Simulation summary

* hexagonal BaCaAs₂ (P-62m, #189), holes: HSE06 with spin–orbit coupling absolute Seebeck coefficient S(T = 300 K) at doping level N = 1e+18 cm⁻³ 431 uV/K, absolute Seebeck coefficient S(T = 300 K) at doping level N = 1e+19 cm⁻³ 238 uV/K, absolute Seebeck coefficient S(T = 300 K) at doping level N = 1e+20 cm⁻³ 89 uV/K, absolute Seebeck coefficient S(T = 300 K) at doping level N = 1e+21 cm⁻³ 38 uV/K
* cubic TiFeIrZn (F-43m, #216): MS-B86bl average volume per atom 13 Å^3/atom
* rhombohedral Ba₄Se₃S (R-3m, #166), at 300 K: r²SCAN+rVV10 phononic part of the thermal conductivity 5.7 W/mK, phonon thermal conductivity of the isotopically pure crystal 5.7 W/mK, lattice thermal conductivity at a grain size of 100 nm 3.8 W/mK, lattice thermal diffusivity αL 4.9 mm²/s, ρc_v 1.15 MJ/(m³ K), heat-capacity-weighted anharmonic phonon linewidth as a percentage of frequency 1.3
* monoclinic Cd₇Se₂Te₅ (C2/m, #12): HSE06 hybrid DFT computed band-gap energy 0.0 eV; vs experimental value: Cd7Se2Te5 (alloy, F-43m): band gap 1.39 eV (film, 295 K, band-edge)
* orthorhombic Cd₂GeP₄ (Pnma, #62): r²SCAN with spin–orbit coupling (remark: The undoped crystal's own electrons and holes change the coefficient by 10 μV/K or more up to 10¹⁸ per cm³ at 900 K, and the second set's often at heavier doping and lower temperature too. Those values hang on the gap, and on giving electrons and holes the same relaxation time. r2SCAN usually makes a gap too narrow. HSE06 gives these bands a gap of 1.26 eV) thermoelectric power of the undoped crystal at 600 K with density-of-states scattering -105 uV/K, thermoelectric power of the undoped crystal at 900 K with density-of-states scattering -42 uV/K
* InGaAlSb3 (Imm2), at 600 K: r²SCAN+rVV10 phononic part of the thermal conductivity 6.2 W/mK, phonon thermal conductivity of the isotopically pure crystal 6.2 W/mK, lattice thermal conductivity at a grain size of 100 nm 3.1 W/mK, lattice thermal diffusivity αL 4.7 mm²/s, ρc_v 1.33 MJ/(m³ K), heat-capacity-weighted anharmonic phonon linewidth as a percentage of frequency 1.5
* monoclinic La₂P₄O₁₃ (C2/c, #15): r2SCAN meta-GGA shear modulus 36.5 GPa, E 90.1 GPa, Poisson ratio 0.23, volumetric mass density 3.67 g/cm^3, hydrostatic bulk modulus 52.8 GPa, elastic anisotropy index Aᵁ 0.75
* hexagonal TaCoAl (P-62m, #189): DFT-LDA (remark: doubtful: it includes the strain energy of another functional's geometry) E_f -0.4 eV atom⁻¹
* UZrPN2 (P3m1): r2SCAN meta-GGA E_f -1.6 eV atom⁻¹
* tetragonal Cu₂BeSiS₄ (I-42m, #121), phosphorus incorporated on the silicon sublattice: HSE06 hybrid DFT (+1/0) CTL above the VBM 1.23 eV, (+1/0) CTL below the CBM 1.48 eV, (0/-1) CTL above the VBM 1.34 eV, (0/-1) CTL below the CBM 1.37 eV, (-1/-2) CTL above the VBM 2.61 eV, (-1/-2) CTL below the CBM 0.10 eV
* triclinic In₂O(AsO₄) (P-1, #2): r2SCAN meta-GGA principal component of the electric field gradient at the arsenic site 2.57 ×10²¹ V/m², As-site field-gradient asymmetry parameter 0.74, magnitude of CQ(As) 19.3 MHz, max. NQR freq. (As) 10.5 MHz
* BiCrO4 (P21/c): r²SCAN+U+rVV10 (remark: Some of its fitted couplings may be false, so none of these values can be relied on) Weiss temperature 32 K
* monoclinic Na₃Ce₂YS₆ (C2/m, #12): HSE06 hybrid DFT computed band-gap energy 2.9 eV
* triclinic Lu₅Y₁₁O₂₄ (P1, #1): r2SCAN meta-GGA frequency of the highest polar LO mode 623 cm-1
* triclinic Na₂HgAuBr₆ (P1, #1): r²SCAN+rVV10 electron occupation of the 5d subshell per mercury atom 9.9, occupied Hg 5d band centre relative to the VBM -6.76 eV, electron occupation of the 5d subshell per gold atom 9.4, occupied Au 5d band centre relative to the VBM -3.53 eV, electron occupation of the 4p subshell per bromine atom 5.5, occupied Br 4p band centre relative to the VBM -2.53 eV
* cubic Rb₄SnS₄ (P-43n, #218): r²SCAN+rVV10 shear modulus 8.7 GPa, E 23.1 GPa, Poisson ratio 0.33, volumetric mass density 3.23 g/cm^3, hydrostatic bulk modulus 22.7 GPa, elastic anisotropy index Aᵁ 0.46